Simulation summary

Crystal & Symmetry & Case & Functional & Remark & Result & experimental value \\
\hline
La3AgSiS7 & P63 & - & DFT (r2SCAN) & - & r.m.s. amplitude of thermal vibration of Ag along the c-axis at T = 298 K 0.132 angstrom; root-mean-square displacement of silver perpendicular to the c axis at 298 K 0.099 angstrom; r.m.s. amplitude of thermal vibration of La along the c-axis at T = 298 K 0.087 angstrom; root-mean-square displacement of lanthanum perpendicular to the c axis at 298 K 0.087 angstrom; r.m.s. amplitude of thermal vibration of Si along the c-axis at T = 298 K 0.076 angstrom; root-mean-square displacement of silicon perpendicular to the c axis at 298 K 0.087 angstrom & - \\
lanthanum indium arsenide LaInAs & P4/nmm & - & r²SCAN+rVV10 & - & In quadrupolar coupling constant CQ (absolute value) 125 MHz; highest NQR transition frequency for In 20.8 MHz; EFG Vzz (As) 12.2 ×10²¹ V/m²; η of the EFG at As 0.00; As quadrupolar coupling constant CQ (absolute value) 91.8 MHz; highest NQR transition frequency for As 45.9 MHz & - \\
Ba5Bi2 & C2/c & - & r²SCAN+rVV10 & - & G 9.7 GPa; E-modulus 24.8 GPa; Poisson's ratio ν 0.28; mass density 5.34 g cm⁻³; bulk modulus B 17.9 GPa; AU 1.0 & - \\
NO₂BrF₄ & Pnma & - & r²SCAN+rVV10 & - & effective mass of holes in the c direction 6.0 m_e; hole mass along the b-axis 9.5 m_e; a-axis hole mass mh,a 14 m_e & - \\
magnesium iridium silicide MgIr₂Si₂ & I4/mmm & - & DFT (r2SCAN) & - & mean imaginary dielectric constant ε₂ due to interband transitions at wavelengths of 800 to 2500 nm 21 & - \\
Sc-Zr-Sn compound ScZr₄Sn & Cmmm & - & DFT (PBEsol) & without LO-TO splitting & highest phonon wavenumber at q = 0 (without LO–TO splitting) 218 cm^-1 & - \\
Sc₄As₂SbSe & P2/m & +3.6% equibiaxial strain in (001), other strain components zero & mBEEF & - & near-Fermi-level density of states (DOS, window half-width ≈ 0.2 eV) 0.324 states/eV per atom & - \\
Ca-Sn-Bi compound Ca₄SnBi₄ & P3m1 & - & DFT (r2SCAN) & - & formation energy -0.8 eV per atom & - \\
lithium chromium sulfide LiCrS₂ & P-3m1 & - & r²SCAN shifted to the HSE06 gap & - & long-wavelength refractive index 2.70; clamped-ion dielectric permittivity ε(∞) 7.32; n at 589 nm 2.98; static electronic birefringence 0.213; 589 nm birefringence 0.305; energy at which direct absorption first reaches 1 per micrometre 2.83 eV & - \\
Sr-Pt-Cu-Ga compound SrPt₂CuGa & I-4m2 & - & DFT (r2SCAN) & - & average volume of strontium atoms by Bader partitioning 17.6 Å^3; average volume of platinum atoms by Bader partitioning 25.3 Å^3; average volume of copper atoms by Bader partitioning 13.9 Å^3; average volume of gallium atoms by Bader partitioning 14.7 Å^3 & - \\
Sb₃SeS₃ & P-1 & - & HSE06 with spin–orbit coupling & - & electrical conductivity divided by relaxation time (undoped, third-best conducting axis, 300 K) 11 ×10¹⁸ per Ω m s; electrical conductivity divided by relaxation time (undoped, third-best conducting axis, 600 K) 11 ×10¹⁸ per Ω m s; electrical conductivity divided by relaxation time (undoped, third-best conducting axis, 900 K) 11 ×10¹⁸ per Ω m s & - \\
amorphous SiO2/HfO2 with an oxide layer of 75% Sc and 25% La & - & - & DFT (r2SCAN) & a learned potential made the glass & ΔVth -0.344 V; extra thickness 2.32 angstrom; ΔE per cation vs. crystalline oxide -0.054 eV & - \\
Ba2CdS3 & Immm & - & MACE-MPA-0 (machine-learned potential) & - & formation energy -1.5 eV per atom & - \\
Ba2CaBi2 & Cmc21 & Co on Ca's site & hybrid DFT (HSE06) & - & charge-state transition level (0/−) referenced to the VBM 0.88 eV; charge-state transition level (0/−) under the CBM 0.49 eV & - \\
Ti-Ag-Zn-Ga compound TiAgZnGa & P4mm & - & optB86b-vdW & - & formation energy -0.2 eV per atom & - \\
Ag (111)/LuTaO₄ (010) stack & - & - & r²SCAN+rVV10 & this method failed a lab check: work of separation & W_sep 0.498 J m-2 & - \\
Ba3Mn2HfO9 & P63/mmc & - & r²SCAN+U & - & mean Bader charge on barium atoms 1.60 e; mean Bader charge on manganese atoms 1.98 e; mean Bader charge on hafnium atoms 2.65 e; mean Bader charge on oxygen atoms -1.27 e & - \\
palladium antimonide PdSb₂ & Pnnm & under uniaxial strain of -2.4% in the [010] direction & PET-OMAD-S (machine-learned potential) & - & lowest q = 0 optical phonon frequency ν_opt (minus sign if imaginary) 66.88 cm^-1 & - \\
Sr2TiRuO6 & P4/mmm & - & DFT (r2SCAN) & - & NN Ti–O separation 1.94 angstrom; NN Ru–O separation 1.96 angstrom; NN Sr–O separation 2.75 angstrom & - \\
Cr-Ir compound CrIr & P4/mmm & using the VIr cell parameters & DFT (r2SCAN) & - & K0 207 GPa & - \\
rubidium potassium copper oxide Rb₂KCuO₂ & Pnnm & - & r²SCAN shifted to the HSE06 gap & - & energy at which direct absorption first reaches 1 per micrometre 3.44 eV; theoretical E_onset − Eg 0.65 eV; energy at which direct absorption first reaches 10 per micrometre 4.59 eV; direct absorption coefficient at 589 nm 0.00 per μm; maximum theoretical PV efficiency for a 0.5-micrometer-thick absorber (direct absorption only) 1.6 % & - \\
Zr (0001)/zinc-blende BN (111)B stack, fit 2 & - & - & r²SCAN+rVV10 & - & shortest distance across the interface 2.24 angstrom; interfacial dipole shift -0.00167 eV & - \\
Gd-Pd-Ga compound GdPd₂Ga₃ & P6/mmm & - & DFT (r2SCAN) & - & transverse wave speed cT in a polycrystalline solid 2.523 km s⁻¹; Debye temperature from elastic constants 323.3 K & - \\
CaI₂ (0001)/InGaP₂ (100) [zincblende (110)] stack & - & - & r²SCAN+rVV10 & - & W_sep 0.21 J m-2; shortest distance across the interface 3.58 angstrom; interfacial dipole shift -0.39 eV & - \\
In15GaSn4 & P4/mmm & - & DFT (r2SCAN) & - & mean Bader charge on indium atoms 0.05 e; mean Bader charge on gallium atoms -0.11 e; mean Bader charge on tin atoms -0.16 e & - \\
Ir-Pd-Al compound IrPd₂Al₃ & P4/mmm & Ir-193 Mossbauer data & DFT (r2SCAN) & - & isomer shift at Ir nuclei with respect to a metallic Ir absorber -0.35 mm/s & - \\
PdSb₂O₆ & P4₂/mnm & - & DFT (r2SCAN) & - & hull distance 0.0 meV atom⁻¹; crystal binding energy relative to isolated atoms 4.15 eV per atom; mass density 6.89 g cm⁻³; spin-orbit-corrected formation energy per atom -1.224 eV per atom & - \\
CdAg₂GeTe₄ & I-4 & - & r²SCAN with spin–orbit coupling & The undoped crystal's own electrons and holes change the coefficient by 10 μV/K or more up to 10¹⁸ per cm³ at 300 K, up to 10¹⁹ at 600 K and up to 10²⁰ at 900 K, and the second set's often at heavier doping and lower temperature too. Those values, of which some even have their sign reversed, hang on the gap, and on giving electrons and holes the same relaxation time. r2SCAN usually makes a gap too narrow. HSE06 gives these bands a gap of 0.61 eV & undoped thermopower S at room temperature with relaxation time inversely proportional to the DOS -294 μV K⁻¹; undoped thermopower S at 600 K with relaxation time inversely proportional to the DOS -156 μV K⁻¹; undoped thermopower S at 900 K with relaxation time inversely proportional to the DOS -111 μV K⁻¹ & - \\
francium thallium bismuth iodide Fr₂TlBiI₆ & Fm-3m & - & r²SCAN+rVV10 & - & effective mass of electrons 0.22 m_e & - \\
Pd-Ag-Au compound Pd₈Ag₅Au & C2/m & - & DFT (PBEsol) & - & mean atomic volume 15 Å³/atom & - \\
B₂O₃-II & - & H interstitial defect, optimal growth conditions for forming the defect & r²SCAN with HSE06 band edges & - & formation energy at the VBM for charge state +1 -2.48 eV; formation energy at the VBM for charge state -1 8.12 eV & - \\
tin tantalum oxide SnTa₂O₆ & Cm & - & DFT (r2SCAN) & - & mean atomic volume 14 Å³/atom & SnTa2O6 (Cc): volume = 12.85 Å³/atom (diffraction) \\